DFT results

r2SCAN+rVV10 gives InYS3 [P21/m] an average Y vibrational frequency ωav of 145 cm⁻¹, an average In vibrational frequency ωav of 117 cm⁻¹ and an average S vibrational frequency ωav of 230 cm⁻¹. r2SCAN gives AuAg2Cu2Pd2 [C2/m] an elastic modulus c11 of 192 GPa, an elastic modulus c12 of 135 GPa, an elastic modulus c13 of 100 GPa, an elastic modulus c22 of 178 GPa, an elastic modulus c23 of 122 GPa and an elastic modulus c33 of 220 GPa. PBEsol gives SnCuSb2 [I-42d] (biaxial ε∥ = -0.75%, (001) plane) a near-Fermi-level density of states (DOS, window half-width ≈ 0.2 eV) of 0.508 states/eV per atom, a strain-induced change in total energy of 0.334 meV atom⁻¹ and an average in-plane stress (σxx + σyy)/2 (tensile > 0) of -0.244 GPa. r2SCAN gives In3PtNb12 [Pmmm] a CIELAB lightness L* of 83, an a* coordinate in CIELAB color space of 1, a b* coordinate in CIELAB colour space of 4 and a CIE 1976 a,b chroma of 4. r2SCAN predicts that yttrium aluminium monoclinic (Y4Al2O9) has an electron polaron coupling constant α of 2.35, a polaron binding energy for electrons of 154 meV, an electron-polaron mass m_pol of 0.81 m0 and an average energy of the polar longitudinal-optic modes of 64 meV. vdW-DF gives the (100) surface of TiTa8 [I4/mmm] (9.8 Å film) a near-Fermi-level density of states (DOS, window half-width ≈ 0.2 eV) of 0.869 states/eV per atom. HSE06+SOC predicts that electrons as charge carriers in AlGa2N3 [Imm2] has a Seebeck coefficient S at room temperature and doping concentration 1e+18 cm⁻³ of -311 μV K⁻¹, a Seebeck coefficient S at room temperature and doping concentration 1e+19 cm⁻³ of -133 μV K⁻¹ and a Seebeck coefficient S at room temperature and doping concentration 1e+20 cm⁻³ of -35 μV K⁻¹. PBEsol gives germanium [Ia-3] (remark: without LO-TO splitting) a highest Γ-point phonon frequency of 254 cm⁻¹. When Ge (Fd-3m) is measured, the highest zone-centre phonon is 301 cm⁻¹ (Raman spectroscopy).